hcp Sc (space group P6₃/mmc, #194) by DFT-r2SCAN -> worst-axis ρ_0λ 21.9 ×10⁻¹⁶ Ω m², charge-current spin polarization P_j 4 %
Mg₃(BO₃)₂ (space group Pnnm, #58) by PBE0 (remark: of the electrons alone, at long wavelengths) -> refractive index 1.64, Δn 0.0201 [experiment: refractive index = 1.653 (at 589 nm, middle principal value, optical mineralogy)]
(11-20)-oriented La₃FeAlS₇ surface (space group P6₃, #173), outermost layer La, subsurface La by DFT-r2SCAN -> directionally averaged tensile surface stress 0.3 N/m
film of Zr₀.₆Zn₀.₄O₁.₆ on GaN by dielectric-dependent PBE0 (remark: a learned potential made the glass) -> calculated electronic band gap of the insulating layer 5.286 eV